Calculated properties

Ti4C [I41/amd] by PET-OMAD-S (machine-learned potential) → bulk modulus 145 GPa
BiSbAs2 [Pmc21] by r²SCAN+rVV10 → bulk modulus 32 GPa
ZrBaN2 [P4/nmm] by r2SCAN → bulk modulus 108 GPa
CeCsS2 [R-3m] by r²SCAN+rVV10 → bulk modulus 42 GPa
SnAu2Mg3 [P4/mmm] by r2SCAN → bulk modulus 70 GPa
MnCrB2 [Amm2] by r2SCAN → bulk modulus 258 GPa
AlZnMg [P-62m] by r2SCAN → bulk modulus 68 GPa
ZnCuAg2 [P4mm] by PBEsol → bulk modulus 126 GPa
SrCaMgAl3Si3P [Pm] by r2SCAN → bulk modulus 63 GPa
NiTa4Si [I422] by r2SCAN → bulk modulus 232 GPa
Ga3CuAs2Se2 [P-4m2] by r²SCAN+rVV10 → bulk modulus 74 GPa
LiYF4 [I41/a] by r²SCAN+D4 → bulk modulus 89 GPa [lab value: bulk modulus = 80 GPa (equation-of-state fit to experimental data)]
SrGe2P2 [P42mc] by r2SCAN → bulk modulus 56 GPa
AgPdS2O8 [C2/m] by r2SCAN → bulk modulus 54 GPa
Os7Sc4Ge6 [Im-3m] by r2SCAN → bulk modulus 200 GPa
Li5NAt2 [Immm] by r2SCAN → bulk modulus 23 GPa